Crystal, Symmetry, Case, Functional, Remark, Result, observed
pyrite-type MnS2, -, -, vdW-DF3-opt2, -, E_form -0.60 eV/atom, "formation enthalpy = -223.8 kJ/mol (hauserite, 298.15 K)"
Ta-Ni-Cu compound TaNi14Cu, P4/mmm, -, DFT-r2SCAN, -, first-neighbor distance r(Ni–Ni) 2.45 angstrom; nearest-neighbour Ni–Cu distance 2.50 angstrom; nearest-neighbour Ta–Ni distance 2.50 angstrom, -
"amorphous In–Sn–Se (17 at.% In, 9 at.% Sn and 74 at.% Se)", -, -, DFT-r2SCAN, a learned potential made the glass, zero-frequency dielectric constant 16.525, -
Ti2Cd, I4/mmm, -, PET-OMat-S (machine-learned potential), -, lowest zone-centre optic mode frequency (negative when imaginary) 104.6 cm^-1, -
strontium magnesium ruthenium oxide SrMgRu2O8, P-3m1, -, DFT-HSE06, -, theoretical minimum direct band gap 2.53 eV, -
HgPb2SeTe2, I4/mmm, -, DFT (LDA), -, average volume per atom 29.1 Å³ per atom, -
Ba4Ir3O10, Cmce, -, DFT-r2SCAN, the magnetic order is undecided, net spin moment 0.06 μB per atom, -
potassium strontium titanium oxide K2SrTiO4, Pmn21, -, DFT-r2SCAN, -, energy above the convex hull 60 meV per atom; cohesive energy 5.12 eV/atom; ρ_calc 2.97 g/cm³, -
La10Ge3As3, P31m, "neutral H interstitial, 48-atom cell, from the pure elements", r2SCAN+SOC, doubtful: it includes the strain energy of another functional's geometry, energy of formation -1.11 eV, -
Y2In contact to Si(111), -, -, DFT-r2SCAN, -, interfacial energy per unit area (γ_int) -0.22 J m⁻², -
yttrium copper manganese telluride YCuMnTe3, Cmcm, "iron substitutional on manganese, 1 of 6 replaced", DFT (LDA), doubtful: it includes the strain energy of another functional's geometry, substitution energy 1.75 eV, -
Ac3Si2S8I, C2/c, sulfur-on-iodine antisite, DFT-HSE06, -, transition level ε(-/+) measured from the VBM 1.58 eV; transition level ε(-/+) measured down from the CBM 2.43 eV, -
nickel silicide Ni3Si2, Pnma, -, DFT-PBEsol, -, B0 203 GPa, -
actinium gallium fluoride AcGaF6, R-3m, P = 4 GPa, r2SCAN50, -, theoretical minimum direct band gap 13.01 eV, -
Ir4Ge5Te3(100), P1, -, r2SCAN+rVV10, -, surface energy 1.11 J m⁻², -
vanadium selenide V7Se12, C2/m, -, r2SCAN+rVV10, -, V 3d PDOS at EF (states/eV/V atom) 0.61; Se 4p PDOS at EF (states/eV/Se atom) 0.091, -
Hf2Nb2Fe4Ge3Si4, I4/mmm, -, DFT-r2SCAN, -, ρ_calc 8.55 g/cm³; ΔE vs. competing phases 28 meV per atom; cohesive energy 5.45 eV/atom; density of states at the Fermi level 0.48 per eV per atom, -
HgCa2NSb, P4/mmm, -, vdW-DF3-opt2, -, lowest zone-centre optic mode frequency (negative when imaginary) 40.94 cm^-1, -
Lu2O3, R-3c, "(10-11) surface, 9.2 Å film", DFT-HSE06, -, theoretical minimum direct band gap 4.303 eV, bulk Lu2O3 (Ia-3): band gap = 5.5 eV (optical edge)
B2 HoHg(110) contact on bixbyite Tm2O3(110), -, -, r2SCAN+rVV10 with HSE06 band edges, this method failed a lab check: a barrier's change between two metals on one substrate; 4f levels left out, electron Schottky barrier 0.894 eV; hole Schottky barrier 4.75 eV, -
ErNiBC, P4/nmm, -, r2SCAN+SOC, "The undoped crystal's own electrons and holes change the coefficient by 10 μV/K or more up to 10²¹ per cm³ at 300 K, up to 10²¹ at 600 K and up to 10²¹ at 900 K, and the second set's often at heavier doping and lower temperature too. Those values, of which some even have their sign reversed, hang on the overlap, and on giving electrons and holes the same relaxation time. r2SCAN can close a real gap", "σa/τ (undoped, 300 K) 260 ×10¹⁸ per Ω m s; σa/τ (undoped, 600 K) 250 ×10¹⁸ per Ω m s; σa/τ (undoped, 900 K) 250 ×10¹⁸ per Ω m s; intrinsic σ/τ along c at room temperature 260 ×10¹⁸ per Ω m s; intrinsic σ/τ along c at 600 K 250 ×10¹⁸ per Ω m s; intrinsic σ/τ along c at 900 K 250 ×10¹⁸ per Ω m s", -
CuAu-type In0.5Ga0.5P, -, -, DFT-r2SCAN, -, average volume per atom 22.9 Å³ per atom, -
Fe15Co, Pm-3m, -, DFT-r2SCAN, -, highest phonon frequency ω_max 310 cm^-1; DOS-weighted average phonon frequency ωav 220 cm^-1; Debye temperature θD from the average phonon frequency 422 K; widest phononic band gap 0 cm^-1; zero-point energy 41.0 meV per atom; specific heat capacity at constant volume cV (T = 298 K) 0.403 J g⁻¹ K⁻¹, -
ordered WVS0.5Te3.5, P3m1, -, r2SCAN+rVV10, -, D(E) averaged from about 0.4 eV below to about 0.4 eV above EF 0.209 states/eV per atom; electron spin polarization in an energy window around EF -1.48 %; maximum site-projected spin moment 1.177 Bohr magnetons, -
thallium mercury vanadium oxide TlHgVO5, C2/c, -, DFT-r2SCAN, -, ⟨V_Bader⟩(Tl) 15.4 Å³; ⟨V_Bader⟩(Hg) 20.4 Å³; ⟨V_Bader⟩(V) 7.6 Å³; ⟨V_Bader⟩(O) 15.0 Å³, -
LaNdAl2O6, Imm2, -, DFT-r2SCAN, -, electron effective mass m* 0.62 m0, -
rubidium chromium selenide RbCr5Se8, C2/m, absolute temperature 600 K, DFT-r2SCAN, -, κL along a 0.96 W/m·K; b-direction phonon thermal conductivity kph 1.9 W/m·K; κL along c 0.75 W/m·K, -
Sc3SbO7, C2221, -, DFT-HSE06, -, electronic dielectric constant 4.07; refraction index 2.02; birefringence 0.017; sub-gap reflectivity R 0.114; optical polarizability 15.3 Å³ per formula unit, -
potassium selenide KSe, P-62m, "rubidium substitutional on potassium (site 1 of 2), 1 of 18 replaced", r2SCAN+SOC, doubtful: it includes the strain energy of another functional's geometry, substitution energy 0.08 eV, -
calcium cerium zirconium arsenide Ca2CeZrAs4, P2/m, -, DFT-r2SCAN, -, "As 4p PDOS per atom integrated over occupied states 4.2; arsenic 4p band centre (filled states only, valence band top at zero) -1.86 eV", -
ordered Ba2.5Sr0.5MgSi2O8, C2/m, -, DFT-r2SCAN, -, net spin moment 0.00 μB per atom, -
W-Co-Al compound WCoAl5, P4/mmm, -, DFT-HSE06, without LO-TO splitting, maximum zone-center phonon frequency (no LO-TO splitting) 388 cm^-1, -